Computed values

Q: What does r2SCAN give for CrSi2-type niobium digermanide?
A: The phonon energy at 50% accumulation of the 77 K electrical resistivity is 19 meV.

Task: estimate the r2SCAN result for orthorhombic HfN4W2 in Pnnm.
Answer: volume per atom 11.3 Å³ per atom

Q: What does r²SCAN with HSE06 band edges give for interstitial H in Y3Ga5O12 in Ia-3d?
A: The charge-state transition level (-/+) referenced to the VBM is 4.38 eV and the charge-state transition level (-/+) under the CBM is 0.97 eV.

Task: estimate the r²SCAN with independent particles and HSE06's gap, at long wavelengths result for tetragonal strontium molybdate(VI).
Answer: long-wavelength birefringence in the independent-particle approximation 0.043 and static refractive index in the independent-particle approximation 1.95
Experimentally, SrMoO4 (I41/a) has a refractive index of 1.94 (scheelite, single crystal).

Q: What does PBEsol give for rhombohedral LaNSc2 in R-3m?
A: The ρλ figure of merit for c-axis transport is 26.44 10⁻¹⁶ Ω m².

Q: What does r2SCAN give for rhombohedral EuNi6S8 in R-3?
A: The minimum nickel–sulfur bond distance d_min is 2.20 angstrom and the minimum europium–sulfur bond distance d_min is 2.84 angstrom.

Q: What does r²SCAN with spin-orbit coupling give for MgHgSn2As4 in I-4?
A: The VB-edge spin splitting Δ_v from r2SCAN is 0.000 meV, the linear spin-splitting coefficient at the valence band maximum (r2SCAN) is 0.06 eV Å, the Rashba character of the spin texture around the valence band maximum in r²SCAN is 0.00 %, the single-axis spin fraction at the valence band edge in r²SCAN is 50 % and the overall weight of one spin axis in the VB-edge spin texture with the r2SCAN meta-GGA is 50 %.

Q: What does HISS give for monoclinic ordered Ga0.2Al0.8As in Cm?
A: The calculated direct gap E_g,dir is 2.924 eV and the directionally averaged hole effective mass (harmonic mean) is 0.245 m₀.

Task: estimate the PBEsol result for monoclinic Se6TeZr2 in C2/m.
Answer: volume per atom 25.6 Å³ per atom

Q: What does r2SCAN give for monoclinic AgB16Co15 in Cm?
A: The bulk modulus B_0 is 308 GPa.

Task: estimate the HSE06 + SOC result for holes in BaAg2SiSe2S2 in C2.
Answer: highest power factor normalised by the relaxation time at room temperature 2.7 ×10¹⁰ W/(m K² s), highest power factor normalised by the relaxation time at 600 K 7.4 ×10¹⁰ W/(m K² s) and highest power factor normalised by the relaxation time at 900 K 13 ×10¹⁰ W/(m K² s)

Task: estimate the r2SCAN result for orthorhombic AcNpO2P in Cmcm.
Answer: Fermi-level DOS including spin-orbit effects 0.01 per eV per atom

Task: estimate the HSE06 result for monoclinic Li2SrTe4U in P2/m.
Answer: calculated band gap 1.51 eV

Task: estimate the HSE06 result for monoclinic Bi3Cd3GaIn2S3 in Cm (in the Cd3In2GaSb3S3 lattice).
Answer: calculated band gap 0.00 eV

Task: estimate the r2SCAN result for hexagonal GaZnZr in P63/mmc.
Answer: number of 4d electrons per zirconium atom in filled states 3.3, DOS-weighted average of E − E_F over occupied Zr 4d states -2.10 eV, number of 3d electrons per zinc atom in filled states 9.9, DOS-weighted average of E − E_F over occupied Zn 3d states -7.70 eV, number of 4s electrons per gallium atom in filled states 1.2 and DOS-weighted average of E − E_F over occupied Ga 4s states -7.24 eV

Q: What does HSE06 give for γ-tristrontium tungstate?
A: The calculated smallest direct band-gap energy E_g,dir is 4.60 eV, the calculated SOC-corrected band gap is 4.53 eV and the calculated minimum vertical band gap in the presence of SOC is 4.56 eV.

Q: What does HLE16 give for monoclinic ordered SrPbGeSb1.5As0.5 in Cm?
A: The directionally averaged hole effective mass (harmonic mean) is 0.415 m₀.

Task: estimate the GW (G₀W₀@r²SCAN) result for MgGa2SnAs4 in I-42m.
Answer: calculated band gap 1.30 eV

Q: What does HSE06 give for delafossite LaCuO2 in R-3m (-2.4% biaxial strain in the (0001) plane)?
A: The lowest zone-center optical phonon frequency (negative if imaginary) is 118.4 cm^-1.

Task: estimate the GAM result for Ca3Ag2Ga in P4/mmm.
Answer: density of states within about 0.4 eV of the Fermi energy 0.618 states/eV per atom

Task: estimate the SevenNet-0 (machine-learned potential) result for orthorhombic Ag2Al2GaNiTi3 in Amm2 (remark: doubtful: it relaxed to a cell whose proportions differ from the given one's by over 8%).
Answer: lowest zone-center optical phonon frequency (negative if imaginary) 67.83 cm^-1

Task: estimate the r2SCAN result for hexagonal ILa5Pb3 in P63/mcm (remark: metallic, and in good metals electrons carry most of the heat).
Answer: ratio of bulk to shear moduli (K/G) 1.73, longitudinal acoustic velocity 3.34 km/s, transverse acoustic velocity 1.91 km/s, average elastic wave velocity v_m 2.12 km/s, Θ_D 196 K and theoretical minimum κ_L 0.38 W/mK

Q: What does r²SCAN+rVV10 give for monoclinic ordered SnTe0.25Se0.75 in Pm?
A: The number of 5s electrons per tin atom in filled states is 1.8, the occupied Sn 5s band centre relative to the VBM is -6.11 eV, the number of 5p electrons per tin atom in filled states is 1.9, the number of 5s electrons per tellurium atom in filled states is 1.8, the occupied Te 5s band centre relative to the VBM is -11.25 eV and the number of 5p electrons per tellurium atom in filled states is 4.3.

Q: What does r2SCAN give for Zr11Ni4Zn9 in Cmmm?
A: The magnetization is 0.053 T and the spin polarization at the Fermi level is -5 %.

Q: What does r²SCAN+U give for tetragonal Ba2FeO6Re in I4/mmm?
A: The net magnetization is 0.30 Bohr magnetons per atom.
When it is measured, the saturation moment per atom is 0.3 μB (high-field magnetization).

Q: What does r2SCAN give for Ti on Hf's site next to Y on Hf's site in HfSiO4 in I41/amd?
A: The binding energy E_b (Ti_{Hf}^0 + Y_{Hf}^- → (Ti_{Hf}-Y_{Hf})^-, > 0 is attractive) is 0.01 eV, the binding energy E_b (Ti_{Hf}^- + Y_{Hf}^- → (Ti_{Hf}-Y_{Hf})^2-, > 0 is attractive) is -0.31 eV and the binding energy E_b (Ti_{Hf}^2- + Y_{Hf}^- → (Ti_{Hf}-Y_{Hf})^3-, > 0 is attractive) is -0.62 eV.

Task: estimate the r²SCAN shifted to the HSE06 gap result for rhombohedral Er3InNa4O8 in R-3m (remark: 4f levels left out).
Answer: direct absorption edge (α = 1 μm⁻¹) 4.60 eV, calculated absorption onset energy minus bandgap 0.06 eV, direct absorption edge (α = 10 μm⁻¹) 5.45 eV, linear absorption coefficient (direct transitions, 589 nm) 0.00 per μm and ideal PCE at 0.5 μm absorber thickness (direct transitions only) 0.0 %

Task: estimate the r2SCAN result for tetragonal Ni6SnTe2 in I4mm.
Answer: average Ni Bader charge -0.06 e, average Sn Bader charge 0.53 e and average Te Bader charge -0.07 e

Task: estimate the r2SCAN result for half-Heusler GeNiZr (temperature: 300, doping: 20).
Answer: n-type Fermi surface complexity factor N_v*K* at 10²⁰ cm⁻³ and 300 K 5.1, ratio of the maximum n-type power factor along the best axis to the worst-axis power factor at the same carrier concentration and 300 K 1.0, Fermi surface complexity factor at room temperature for a hole concentration of 10²⁰ cm⁻³ 5.3 and best-to-worst-axis S²σ ratio at room temperature, at the hole concentration that maximizes the best-axis S²σ 1.0

Task: estimate the r2SCAN result for orthorhombic Ca2ClO4V in Pbcm.
Answer: average phonon frequency of the Ca atoms 192 cm^-1, average phonon frequency of the V atoms 431 cm^-1, average phonon frequency of the O atoms 429 cm^-1 and average phonon frequency of the Cl atoms 149 cm^-1

Task: estimate the G0W0+BSE result for cubic Be4O7Te in F-43m.
Answer: lowest direct exciton binding energy 0.597 eV and real part of the complex refractive index at 589 nm with excitonic effects 1.694

Q: What does r²SCAN+rVV10 give for tetragonal GeLa5Se4 in I4/m?
A: The C16 is 26.2 GPa.